Simulation summary

Formula & Space group & Case & Method & Result & lab value \\
\hline
Ir$_{4}$ScGe$_{2}$ & P4$_{2}$/mnm & - & DFT (r2SCAN) & distance to the convex hull 148 meV per atom; cohesive energy of the solid 6.22 eV atom⁻¹; density of states at the Fermi level 0.46 per eV per atom; γ$_{band}$ 7.63 mJ/(mol K²); density ρ 14.23 g cm⁻³; formation enthalpy with spin-orbit coupling -0.456 eV atom⁻¹ & - \\
ZnYSi & P6$_{3}$/mmc & - & DFT (r2SCAN) & distance to the convex hull 8 meV per atom; cohesive energy of the solid 4.14 eV atom⁻¹; density of states at the Fermi level 0.44 per eV per atom; γ$_{band}$ 3.12 mJ/(mol K²); density ρ 5.17 g cm⁻³ & - \\
Fe$_{4}$Mn$_{2}$GeSi & P-4m2 & - & DFT (r2SCAN) & distance to the convex hull 73 meV per atom; cohesive energy of the solid 4.33 eV atom⁻¹; density of states at the Fermi level 0.59 per eV per atom; γ$_{band}$ 11.12 mJ/(mol K²); density ρ 7.51 g cm⁻³ & - \\
B20 MnGe & - & - & PBEsol+DMFT & Sommerfeld parameter γ 20.38 mJ/(mol K²) & Sommerfeld coefficient = 16 mJ/(mol K²) \\
Bi$_{2}$AgBa$_{7}$O$_{2}$ & I4/mmm & - & r²SCAN+rVV10 & distance to the convex hull 41 meV per atom; cohesive energy of the solid 3.94 eV atom⁻¹; density of states at the Fermi level 0.16 per eV per atom; γ$_{band}$ 4.6 mJ/(mol K²); density ρ 6.05 g cm⁻³; formation enthalpy with spin-orbit coupling -1.473 eV atom⁻¹ & - \\
Co$_{2}$PtGe$_{2}$ & P4/mbm & - & PBEsol+DMFT & Sommerfeld parameter γ 10.855 mJ/(mol K²) & - \\
Cu$_{2}$BaSiSe$_{3}$S & P1 & - & r²SCAN+rVV10 & vibrational entropy at 50 K 56.8 J/(mol K); vibrational entropy at 100 K 129.6 J/(mol K); vibrational entropy at 200 K 235.2 J/(mol K); vibrational entropy at 298 K 307.2 J/(mol K); vibrational entropy at 600 K 440.8 J/(mol K); vibrational entropy at 1000 K 540.8 J/(mol K) & - \\
GaRh$_{2}$Sr$_{3}$ & Pnma & - & DFT (r2SCAN) & distance to the convex hull 63 meV per atom; cohesive energy of the solid 3.58 eV atom⁻¹; density of states at the Fermi level 0.54 per eV per atom; γ$_{band}$ 7.68 mJ/(mol K²); density ρ 5.38 g cm⁻³ & - \\
HfTa2TiO8 & P2/m & at 2.5 GPa & PBEsol+DMFT & Sommerfeld parameter γ 45.24 mJ/(mol K²) & - \\
Y2Si & P-62m & - & PET-OMat, harmonic, at constant volume, on a structure that the potential relaxed and DFT didn't & MLIP harmonic C$_{V}$(298 K) 71.1 J/(mol K) & - \\
K$_{4}$Sb$_{3}$ & Cmcm & - & r²SCAN+rVV10 & distance to the convex hull 11 meV per atom; cohesive energy of the solid 2.28 eV atom⁻¹; density of states at the Fermi level 0.24 per eV per atom; γ$_{band}$ 4.06 mJ/(mol K²); density ρ 3.15 g cm⁻³; formation enthalpy with spin-orbit coupling -0.563 eV atom⁻¹ & - \\
Pd$_{2}$LaCa & P4/mmm & - & DFT (r2SCAN) & distance to the convex hull 47 meV per atom; cohesive energy of the solid 4.29 eV atom⁻¹; density of states at the Fermi level 0.43 per eV per atom; γ$_{band}$ 4.08 mJ/(mol K²); density ρ 6.99 g cm⁻³ & - \\